First-principles data

SevenNet-0 (machine-learned potential) predicts that Zr2NbCN2 (P-3m1) has an E_f of -1.21 eV atom⁻¹. PBEsol gives Al2GaN3 (I4/mmm) (uniaxially strained by +2% along [100]) (remark: without LO-TO splitting) a highest-frequency Γ mode without LO–TO splitting of 715 cm-1. r²SCAN+rVV10 predicts that ordered Ga0.2Al0.8Sb (Imm2) has a calculated direct band gap of 1.52 eV. Experimentally, Ga0.2Al0.8Sb (alloy, F-43m) has a band gap of 1.49 eV (300 K, cast ingot, p-type 8.6e17 to 2.8e18 cm-3, optical). r²SCAN+rVV10 predicts that LiN3Ti2 (Cmcm) has an E_f of -1.61 eV atom⁻¹. PBEsol predicts that CaGaZn (Imm2) has an E_f of -0.45 eV atom⁻¹. r2SCAN predicts that B4HLi3Ti (P-6m2) has a mean atomic volume of 10.4 Å3/atom. PBEsol predicts that hexagonal La2O2S has a G_H of 53.44 GPa, an isotropic Young's modulus in the Voigt–Reuss–Hill (VRH) scheme of 137.6 GPa, an elastic stiffness coefficient c11 of 174.6 GPa, an elastic stiffness coefficient c12 of 81.89 GPa, an elastic stiffness coefficient c13 of 73.16 GPa and an elastic stiffness coefficient c33 of 166.3 GPa. PBE+U predicts that BO4SrV (Ccc2) has a calculated E_g sampled on the k-grid (possibly larger than the full-zone gap, set to 0 when less than 0.1 eV) of 1.32 eV. PBE predicts that BrF2K (R-3m) has a magnetization M of 0.00 μB/atom. r²SCAN+D4 gives Cl6IP (P-42_1m) an E_f of -0.69 eV atom⁻¹. vdW-DF3-opt2 gives 2H-I2Pb a calculated energy gap of 2.08 eV. Experimentally, it has a band gap of 2.5 eV (earlier measurements by other methods). PBEsol predicts that CY2 (R-3m) has a lattice constant a of 3.562 Å, a lattice parameter c of 18.27 Å, a density of 4.710 g/cm3, an average nearest-neighbor distance ⟨d_NN⟩ of 2.453 Å, a shortest C–neighbor distance in the first coordination shell of 2.453 Å and a d_max from C to its first coordination shell of 2.453 Å. Measurements on it find a = 3.617, c = 17.96 Å (anti-CdCl2 type).